First-principles data

CHGNet 0.3.0+D3(BJ) (machine-learned potential) predicts that AlCNSi (P3m1, trigonal) (biaxial ε_∥ = +1.2%, (0001) plane) has a V/N of 10.5 Å^3/atom.

HSE06 hybrid DFT gives Al23B8N32Sn (P1, triclinic) a calculated band gap with SOC of 1.90 eV.

r2SCAN meta-GGA gives L12 NbRu3 (uniaxial strain ε = -1% along [001]) a V/N of 14.5 Å^3/atom.

r2SCAN+rVV10 predicts that alpha-N (Pa-3) has a calculated band gap E_g of 7.97 eV. As measured, N2 (Pa-3) has an optical gap of 8.5 eV (film, 6 K, VUV absorption).

BLYP gives Al3Ge2NiY3 (P-62m, hexagonal) (remark: doubtful: it includes the strain energy of another functional's geometry) a ΔE_f of -0.72 eV per atom.

r2SCAN meta-GGA gives Ba2Mg15Zn2 (R-3m) a ΔE_f of -0.04 eV per atom.

r2SCAN meta-GGA predicts that AlCo6Ti (P4/mmm, tetragonal) has a real part of the dielectric function at 633 nm of -7.1 and an absorptive part ε_2 of the complex permittivity for 633 nm light of 31.

vdW-DF-C09 predicts that a sheet of ScGeSe3 (Cmc21) (1 layer) has a cleavage energy of 0.33 J m-2.

r2SCAN+rVV10 gives Mg2RaSb2 (P-3m1, trigonal) an energy above the convex hull of 0.0 meV per atom, an atomisation energy per atom of 3.08 eV per atom, a mass per unit volume of 5.15 g/cm^3 and a SOC-corrected formation energy of -0.901 eV per atom.

r2SCAN meta-GGA predicts that Ge in place of Si at the interface of Er3Si5(11-21) on Si(001) (0.42×10¹⁴ per cm²) (remark: an idealized interface; this method failed its lab check) has a segregation energy from bulk Si of -0.24 eV, an impurity segregation energy (interface minus bulk Er3Si5) of -0.19 eV and an n-type SBH modulation by the interfacial dopant, relative to the undoped contact of 0.00 eV.

DFT-LDA predicts that Cu3Co (R-3m) has a net magnetic moment μ of 0.33 Bohr magnetons per atom.

r2SCAN meta-GGA gives KCd4V3O12 (Cc) a ratio of bulk modulus to shear modulus of 3.98, a longitudinal acoustic velocity of 5.00 km/s, a shear sound velocity of 2.17 km/s, an average elastic wave velocity v_m of 2.45 km/s, a Debye characteristic temperature of 303 K and a minimum lattice thermal conductivity κ_min of 0.90 W/mK.

rVV10 predicts that Hf3S5Se3Ti (P3m1, trigonal) has a mass per unit volume of 5.803 g/cm^3, an avg. NN distance r_NN of 2.585 Å, an a of 3.667 Å, a cell length c of 24.10 Å and an average of the 6 shortest interatomic distances from the Hf site of 2.606 Å.

HSE06 hybrid DFT gives La2NiO6Zn (R-3, rhombohedral) a calculated band gap E_g of 2.15 eV.

r2SCAN+rVV10 with HSE06 band edges predicts that R-3m YOF(0001) grown on R-3m NaYS2(10-11), coincidence cell 3 has a VBO (film − the substrate) of -2.44 eV and a CBO (film − the substrate) of 1.04 eV.

r2SCAN-L predicts that InPd3Zn2 (P4/mmm, tetragonal) (uniaxial strain ε = -3.6% along [100]) has a calculated band gap E_g of 0.00 eV.

r2SCAN+U predicts that Co2O7Ta2 (C2/m, monoclinic) has an electron density-of-states effective mass of 3.8 m_e, a CB effective density of states at 300 K of 1.8e+20 per cm³, an E(next same-spin CB) − E(lowest CB) of 0.03 eV, a hole eff. mass of 6.4 m_e, a hole DOS mass m_dh of 7.1 m_e and an effective density of states in the valence band at 300 K of 4.8e+20 per cm³.

r2SCAN+rVV10 gives columbite-type O6V2Zn a G-modulus of 67 GPa and a Young's modulus of 178 GPa.

r2SCAN meta-GGA gives Ba5Cu2 (C2/c) a d_NN(Ba–Cu) of 3.29 Å.

r2SCAN meta-GGA predicts that a P substitutional on C adjacent to an O interstitial in 4H-CSi (remark: P_C–O_i(+1) is lower with its parts further apart) has a pairing energy for P_C^{+1} + O_i^{0} → (P_C–O_i)^{+1} (positive means attraction) of -0.13 eV.

r2SCAN+rVV10 gives La5PTe5 (C2/m, monoclinic) an average net Bader charge per La atom of 1.64 e, an average net Bader charge per P atom of -1.88 e and an average net Bader charge per Te atom of -1.26 e.

r2SCAN with HSE06 band edges predicts that an Ag-site vacancy in Ag2B2S3Se (C2, monoclinic) (at the defect's most favorable μ limit) has a formation energy E_f of the defect with charge 0 for a Fermi level at the top of the valence band of 0.64 eV and a formation energy E_f of the defect with charge -1 for a Fermi level at the top of the valence band of 0.82 eV.

HSE06 hybrid DFT gives the oxygen 1s core state in alpha-B6O a binding energy with respect to the top of the valence band of 531.57 eV.

r2SCAN+U predicts that Cr2O6Te (P42/mnm, tetragonal) (temp. 600 K) has a phonon thermal conductivity (κ_ph) of 18 W/mK, an isotopically pure κ_ph of 18 W/mK, a phonon thermal conductivity for a grain size of 100 nm of 11 W/mK, a lattice heat diffusivity of 5.1 mm²/s, a volumetric heat capacity at constant volume of 3.58 MJ/(m³ K) and an anharmonic linewidth/frequency (heat-capacity-weighted, %) of 1.3.